DFT results

KGe3As3 (space group Pnma) (absolute temperature 600 K) was studied in r2SCAN+rVV10, where its lattice thermal conductivity κ_L equals 1.2 W/(m·K), its lattice thermal conductivity κ_l in the absence of isotopic disorder equals 1.2 W/(m·K), its lattice thermal conductivity at a grain size of 100 nm equals 1.0 W/(m·K), its phonon thermal diffusivity D_ph equals 0.74 mm²/s, its ρc_v equals 1.61 MJ/(m³ K) and its heat-capacity-weighted anharmonic linewidth-to-frequency ratio in percent equals 3.1.
MgPd7As2 (space group I4/mmm) was studied in r2SCAN, where its electron-phonon coupling strength equals 0.23, its relative contribution of the three lowest phonon branches to λ equals 26 %, its critical temperature for superconductivity equals 0.00 K, its T_c (anisotropic) equals 0.00 K, its Sommerfeld constant γ including the electron-phonon factor (1 + λ) equals 8.4 mJ/(K² mol of formula units) and its density of states at the Fermi level for both spins equals 0.29 per eV per atom.
Cu2GaAlS3Se (space group P1) (in the Cu2InAlS3Se lattice) was studied in r2SCAN, where its lowest optical-branch frequency at the BZ center (negative for an imaginary mode) equals 74.99 cm-1.
Within r2SCAN+rVV10, C2O3F6 (space group P-1) is found to have a V/N of 11.6 A^3/atom. As measured, it has a volume of 12.73 Å³/atom (diffraction).
cinnabar mercury telluride was studied in r2SCAN + SOC (remark: The undoped crystal's own electrons and holes change the coefficient by 10 μV/K or more up to 10¹⁸ per cm³ at 600 K and up to 10¹⁹ at 900 K, and the second set's often at heavier doping and lower temperature too. Those values, of which some even have their sign reversed, hang on the gap, and on giving electrons and holes the same relaxation time. r2SCAN usually makes a gap too narrow. HSE06 gives these bands a gap of 0.89 eV), where its intrinsic electrical conductivity in the a direction divided by the relaxation time at 600 K equals 0.011 ×10¹⁸ per Ω m s, its intrinsic electrical conductivity in the a direction divided by the relaxation time at 900 K equals 0.18 ×10¹⁸ per Ω m s, its intrinsic σ/τ along c at 600 K equals 0.019 ×10¹⁸ per Ω m s and its intrinsic σ/τ along c at 900 K equals 0.31 ×10¹⁸ per Ω m s.
Within HSE12s, MgY3N (space group Pmmm) is found to have a V/N of 23.7 A^3/atom.
Ba3Mg2Au4In2 (space group P-3m1) was studied in r2SCAN, where its Fermi-level density of states equals 0.61 per eV per atom.
HgCdTe2 (space group Pna21) was studied in HSE06+D3, where its theoretical lowest direct bandgap equals 0.90 eV, its theoretical SOC-corrected band gap equals 0.60 eV, its volumetric mass density equals 7.04 g/cc and its energy above the convex hull of competing phases equals 11 meV per atom.
Er on InGaAs2(001) was studied in r2SCAN, where its specific interfacial energy equals -3.10 J/m².
Within r2SCAN, Au2CaSnS3Te (space group Cm) is found to have an electron effective mass m* of 0.34 m_e.
Within r2SCAN, Al3NAs2 (space group I-4m2) (uniaxial strain ∥ [110]: -0.75%) is found to have a V/N of 17.7 A^3/atom.
Ta5Si (space group Cmmm) was studied in r2SCAN, where its single-crystal elastic constant C11 equals 291 GPa, its single-crystal elastic constant C12 equals 141 GPa, its single-crystal elastic constant C13 equals 171 GPa, its single-crystal elastic constant C22 equals 320 GPa, its single-crystal elastic constant C23 equals 172 GPa and its single-crystal elastic constant C33 equals 271 GPa.